Computed values

## AlNbB₄ in P6/mmm
r2SCAN meta-GGA results
volume per atom: 8.8 Å^3/atom

## LaSrNaH₆ in P3
r2SCAN meta-GGA results
volume per atom: 13.9 Å^3/atom

## alpha-Li₂O
SCAN results
volume per atom: 8.2 Å^3/atom
measured: volume 8.22 Å³/atom (diffraction)

## RhO₂H in R3m
r2SCAN meta-GGA results
volume per atom: 9.3 Å^3/atom

## VNaCs₂O₄ in P2₁/m
r2SCAN meta-GGA results
volume per atom: 19.4 Å^3/atom
measured: volume 20.14 Å³/atom (diffraction)

## SnAuPdSb in P3m1
WC results
volume per atom: 21.8 Å^3/atom

## Pb₂Ni₃S₂ in R3̄m
r²SCAN+rVV10 results
volume per atom: 17.4 Å^3/atom
measured: volume 17.51 Å³/atom (diffraction)

## WZr₂Ge₂ in P4/mbm
r2SCAN meta-GGA results
volume per atom: 17.8 Å^3/atom

## PbBaK₂ in Pmmn
r2SCAN meta-GGA results
volume per atom: 45.7 Å^3/atom

## Ti2Ni2InSb in P-4m2
r2SCAN meta-GGA results
volume per atom: 17.2 Å^3/atom

## rocksalt HfN in Fm3̄m
DFT (PBE) results
volume per atom: 11.7 Å^3/atom
measured: volume 11.53 Å³/atom (diffraction)

## LaI2 in Fm-3m
rSCAN results
volume per atom: 40.1 Å^3/atom
measured: LaI2 (I4/mmm): volume 35.81 Å³/atom (diffraction)

## YbLiAs in Pnma
r2SCAN meta-GGA results
volume per atom: 19.9 Å^3/atom

## Mn₁₂F₂₃ in P1
r²SCAN+U+rVV10 results
volume per atom: 12.9 Å^3/atom

## Na₃RbBr₄ in Pm3̄m
PBE+D4 results
volume per atom: 32.0 Å^3/atom

## Be₃Rh₄Si in Im3̄m
r2SCAN meta-GGA results
volume per atom: 11.0 Å^3/atom

## rocksalt BaTe
DFT-LDA results
volume per atom: 40.6 Å^3/atom
measured: volume 42.62 Å³/atom (diffraction)

## HgCdTe₂ in P4̄m2
Stillinger-Weber (force field) results
volume per atom: 33.8 Å^3/atom

## ZnTe
DFT (PBE) results
volume per atom: 29.3 Å^3/atom
measured: volume 28.22 Å³/atom (diffraction)

## Ta₂HfSrO₈ in P2/c
HSE06 hybrid DFT results
volume per atom: 13.1 Å^3/atom

## InP
DFT (PBEsol) results
volume per atom: 25.4 Å^3/atom
measured: volume 25.27 Å³/atom (diffraction)

## Y₂SbP in P4/mmm
DFT-LDA results
volume per atom: 24.8 Å^3/atom

## CaBeSbH in P3m1
DFT (PBE) results
volume per atom: 17.4 Å^3/atom

## TlSc₂CaC in P4/mmm
r2SCAN meta-GGA results
volume per atom: 20.8 Å^3/atom